DFT results

Calculations on intermetallic SrMgAu5 [I-4m2, #119] with r²SCAN yield a N(E) within ~0.2 eV of E_F of 0.345 states/eV per atom. With r²SCAN, we obtain for PdScTeO6 [P42nm] a formation energy from the elements of -1.6 eV/atom. Calculations on Cd7P10 [Fdd2] with r²SCAN + SOC yield a valence-band spin splitting of 0.00 meV and a conduction-band spin splitting Δ_c of 6 meV. Calculations on intermetallic CoPt4Zn(110) surface [P4/mmm, #123] (film 7.7 angstroms in thickness) with PBEsol yield a specific surface energy of 2.2 J m-2. With r²SCAN + SOC, we obtain for electrons in BiV3O9 [C2221] (remark: The electrons are so heavy that they may hop rather than move in bands, which the calculation assumes) a thermopower at 600 K for a doping level of 1e+18 cm⁻³ of -759 μV K⁻¹, a thermopower at 600 K for a doping level of 1e+19 cm⁻³ of -561 μV K⁻¹, a thermopower at 600 K for a doping level of 1e+20 cm⁻³ of -362 μV K⁻¹ and a thermopower at 600 K for a doping level of 1e+21 cm⁻³ of -160 μV K⁻¹. With r²SCAN, we obtain for LaAg2In3 [C2/m] an ε_2 at 3 eV excluding the intraband (Drude) term of 14 and an ε_2 at 5 eV excluding the intraband (Drude) term of 4.3. Calculations on LiCaTiF6 (lithium calcium titanium fluoride) [Cc, #9] with r²SCAN+U yield a site-resolved magnetic moment (Ti) of 0.71 Bohr magnetons. With r²SCAN, we obtain for intermetallic TaFe4Zn [F-43m, #216] an elastic constant C11 of 282 GPa, an elastic constant C12 of 125 GPa and an elastic constant C44 of 111 GPa. Calculations on F on Te's site in Y2O2Te [I4/mmm] with r²SCAN with HSE06 band edges yield a (0/+) charge transition level above the VBM of 1.60 eV and a (0/+) charge transition level below the CBM of 0.05 eV. Calculations on Tl3CdBr6 (thallium cadmium bromide) [P2_1/c, #14] with r²SCAN+rVV10 yield a principal EFG component V_zz at the Cd site of 1.45 ×10²¹ V/m² and a Cd quadrupolar asymmetry parameter η_Q of 0.56. With r²SCAN, we obtain for intermetallic Ca2MgNi4Ga3 [P-4m2, #115] a N(E) within ~0.2 eV of E_F of 0.626 states/eV per atom. With WC, we obtain for intermetallic SrMgZnAl [F-43m, #216] (pressure: 1.5 GPa) a calculated bandgap of 0.0 eV. Calculations on Ni3Mn2Sb(PO4)6 [P1] with r²SCAN+U yield a formation energy from the elements of -2.0 eV/atom. Calculations on U4Tc7Ge6 (uranium technetium germanide) [Im-3m, #229] with r²SCAN yield a Ge 4s electron count per atom (filled states) of 1.2, a barycentre of the filled part of the Ge 4s band referenced to the Fermi energy of -9.03 eV, a Ge 4p electron count per atom (filled states) of 2.6 and a barycentre of the filled part of the Ge 4p band referenced to the Fermi energy of -3.19 eV. Calculations on LaPd3/InAlAs2(110) with r²SCAN with HSE06 band edges (remark: this method failed its lab check) yield a Schottky barrier to the conduction band of 0.69 eV and a Schottky barrier to the valence band of 0.67 eV. Calculations on monoclinic AlNbO4 [C2/m] (at 300 K) with r²SCAN yield a lattice contribution to the thermal conductivity parallel to a of 15 W/m-K, a κ_lat (b axis) of 21 W/m-K and a κ_L along c of 15 W/m-K. When it is measured, the thermal conductivity is 2 W/(m K) (polycrystal, 90.6% dense, 298 K, laser flash with DSC heat capacity). Calculations on zinc blende MgSe with PBEsol (remark: without LO-TO splitting) yield an ω_max(Γ) of 271 1/cm. Calculations on K3NaPt2O6 [C2/m] with r²SCAN yield an electron effective mass m* of 2.60 m_e. With LDA, we obtain for MnCoGe [P63/mmc] a N(E) within ~0.2 eV of E_F of 0.787 states/eV per atom, an electron spin polarization in an energy window around E_F of -15.05 % and a largest local magnetic moment (spin contribution) of 2.171 Bohr magnetons. Experimentally, it has an ordered moment of 2.4 μB (hexagonal Ni2In-type, for Mn, NMR). With r²SCAN+rVV10 with HSE06 band edges, we obtain for the rhombohedral Bi(01-12)/cubic PbS(100) interface (remark: this method failed a lab check: a barrier's change between two metals on one substrate) a Schottky barrier to the valence band of 0.37 eV. Calculations on Sc8P3Se4S [R-3m, #166] with r²SCAN yield a Sc 3d PDOS at E_F (states/eV/Sc atom) of 0.67, a P 3p PDOS at E_F (states/eV/P atom) of 0.048, a Se 4p PDOS at E_F (states/eV/Se atom) of 0.067 and a S 3p PDOS at E_F (states/eV/S atom) of 0.041. Calculations on Er at the Cu position in Cu3PSe2S2 [Pmn2_1, #31] (position 2a, x/a = 0, y/b = 0.17, z/c = 0) with r²SCAN with HSE06 band edges (remark: further charges may be stable) yield a zero-phonon line for electron capture in charge state +1 of 0.79 eV, a relaxation energy for electron capture in charge state +1 of 0.26 eV, a mean phonon energy of the q → q − 1 electron-capture transition with q = +1 of 21 meV, a S (Huang–Rhys, lower bound) for e⁻ capture at q = +1 of 11.9, a classical electron capture barrier ΔE_b (initial charge +1) of 0.28 eV and a peak emission energy E_em for electron capture at charge +1 (if radiative) of 0.53 eV. Calculations on stannite Cu2CdSiTe4 with r²SCAN yield a lowest zone-centre optic mode frequency (negative when imaginary) of 44.71 1/cm. Calculations on orthorhombic MnNiGe [Pnma] with r²SCAN yield a logarithmic volume derivative of the magnetic moment of 1.00 and a bulk modulus (K) of 114 GPa.